Calculated properties

Ga3Sr2Zn5 (P-4m2, tetragonal) by r2SCAN => energy above the convex hull 45 meV/atom, atomisation energy per atom 2.30 eV per atom, Fermi-level density of states 0.43 per eV per atom, bare electronic specific heat coefficient γ 10.1 mJ/(mol K²), density 5.86 g/cm3
AuMn2Pd6 (Fmmm, orthorhombic) by r2SCAN => energy above the convex hull 14 meV/atom, atomisation energy per atom 4.17 eV per atom, Fermi-level density of states 0.51 per eV per atom, bare electronic specific heat coefficient γ 10.80 mJ/(mol K²), density 11.52 g/cm3, DFT+SOC formation energy -0.338 eV per atom
GaHfRhSc (P4mm, tetragonal) by r2SCAN => energy above the convex hull 88 meV/atom, atomisation energy per atom 5.42 eV per atom, Fermi-level density of states 0.49 per eV per atom, bare electronic specific heat coefficient γ 4.60 mJ/(mol K²), density 9.26 g/cm3, DFT+SOC formation energy -0.752 eV per atom
Mg2Pt4Zn3 (C2/m, monoclinic) by r2SCAN => energy above the convex hull 51 meV/atom, atomisation energy per atom 4.07 eV per atom, Fermi-level density of states 0.27 per eV per atom, bare electronic specific heat coefficient γ 5.67 mJ/(mol K²), density 12.79 g/cm3, DFT+SOC formation energy -0.639 eV per atom
HoTe3 (holmium tritelluride) (Cmcm, orthorhombic) by r²SCAN+rVV10 (remark: 4f levels left out) => energy above the convex hull 0.0 meV/atom, Fermi-level density of states 0.20 per eV per atom, bare electronic specific heat coefficient γ 1.92 mJ/(mol K²), density 7.69 g/cm3, DFT+SOC formation energy -1.051 eV per atom
FeTa2V (P4/mmm, tetragonal) by r2SCAN => energy above the convex hull 57 meV/atom, atomisation energy per atom 6.37 eV per atom, Fermi-level density of states 0.73 per eV per atom, bare electronic specific heat coefficient γ 6.88 mJ/(mol K²), density 12.99 g/cm3, DFT+SOC formation energy -0.065 eV per atom
CuLaMg4 (P-62m, hexagonal) by r2SCAN => energy above the convex hull 11 meV/atom, atomisation energy per atom 2.57 eV per atom, Fermi-level density of states 0.64 per eV per atom, bare electronic specific heat coefficient γ 9.00 mJ/(mol K²), density 3.57 g/cm3
LaPtAu (Pmma) by r2SCAN => energy above the convex hull 23 meV/atom, atomisation energy per atom 5.36 eV per atom, Fermi-level density of states 0.40 per eV per atom, bare electronic specific heat coefficient γ 2.82 mJ/(mol K²), density 12.9 g/cm3, DFT+SOC formation energy -0.990 eV per atom
K2PtCl6-type potassium hexahydridosilicate (K2SiH6) by PET-OMAD-S (machine-learned potential) (remark: doubtful) => average linear thermal expansion coefficient at 300 K 45.65 ×10⁻⁶ K⁻¹, average Grüneisen parameter at 300 K 1.655, Cp(300 K) 114.21 J/(mol K), S_298.15 129.60 J/(mol K)
BaInMg2Ni (P4/mmm, tetragonal) by r2SCAN => energy above the convex hull 101 meV/atom, atomisation energy per atom 2.72 eV per atom, Fermi-level density of states 0.33 per eV per atom, bare electronic specific heat coefficient γ 3.85 mJ/(mol K²), density 4.66 g/cm3
Ag2CO3 (silver carbonate) (P21/m, monoclinic), under 12 GPa pressure by r2SCAN => lowest Γ-point phonon frequency excluding acoustic modes (imaginary reported as negative) 30.96 cm⁻¹, average linear thermal expansion coefficient at 300 K 10.64 ×10⁻⁶ K⁻¹, average Grüneisen parameter at 300 K 1.551, Cp(300 K) 105.90 J/(mol K), S_298.15 142.02 J/(mol K); vs measured: Ag2CO3 (P21/m) at ambient pressure: heat capacity = 112.26 J/(mol K) (298 K), standard entropy = 167 J/(mol K) (298.15 K, evaluated compilation)
Cu2PSe3 (Imm2, orthorhombic) by r2SCAN => energy above the convex hull 46 meV/atom, atomisation energy per atom 3.28 eV per atom, Fermi-level density of states 0.26 per eV per atom, bare electronic specific heat coefficient γ 3.66 mJ/(mol K²), density 5.32 g/cm3
Ga4La3Pd7 (C2/m, monoclinic) by r2SCAN => energy above the convex hull 19 meV/atom, atomisation energy per atom 4.56 eV per atom, Fermi-level density of states 0.47 per eV per atom, bare electronic specific heat coefficient γ 15.7 mJ/(mol K²), density 8.88 g/cm3
GeO2V (C2/m, monoclinic) by r²SCAN+U => energy above the convex hull 180 meV/atom, Fermi-level density of states 0.13 per eV per atom, bare electronic specific heat coefficient γ 1.24 mJ/(mol K²), density 5.33 g/cm3
CrCu3Se4 (P-43m, cubic) by r2SCAN => energy above the convex hull 45 meV/atom, atomisation energy per atom 3.54 eV per atom, Fermi-level density of states 0.29 per eV per atom, bare electronic specific heat coefficient γ 5.52 mJ/(mol K²), density 5.29 g/cm3
CoFeGdSi2 (I-4m2, tetragonal) by r2SCAN => energy above the convex hull 20 meV/atom, atomisation energy per atom 5.17 eV per atom, Fermi-level density of states 0.44 per eV per atom, bare electronic specific heat coefficient γ 5.25 mJ/(mol K²), density 7.29 g/cm3